With r²SCAN, we obtain for Ti<sub>3</sub>AlO (Cmcm, orthorhombic) a heat of formation of -1.39 eV atom⁻¹.
With r²SCAN, we obtain for Ba<sub>2</sub>V<sub>3</sub>O<sub>9</sub> (P2<sub>1</sub>, monoclinic) a mean atomic volume of 14.9 Å³/atom. In experiments on Ba2V3O9 (P21), the volume is 14.70 Å³/atom (diffraction).
Calculations on MnFeN2 (I-42d) with r²SCAN yield a ħω_p of 1.87 eV, a v<sub>F</sub>,rms of 1.97 ×10⁵ m/s, a λ × ρ<sub>0</sub> of 29.3 ×10⁻¹⁶ Ω m², a lowest free-carrier plasma energy of 1.83 eV, a maximum plasma frequency of 1.95 eV and an electrical resistivity times electron mean free path (ρ·λ) for transport along the best axis of 27.2 ×10⁻¹⁶ Ω m².
Calculations on Cs<sub>2</sub>NaCoC<sub>6</sub>N<sub>6</sub> (Fm-3m, cubic) with HSE06+BSE yield an E<sub>X</sub> (lowest bright state) of 5.681 eV and a refractive index at λ = 589 nm from the Bethe–Salpeter equation of 1.635.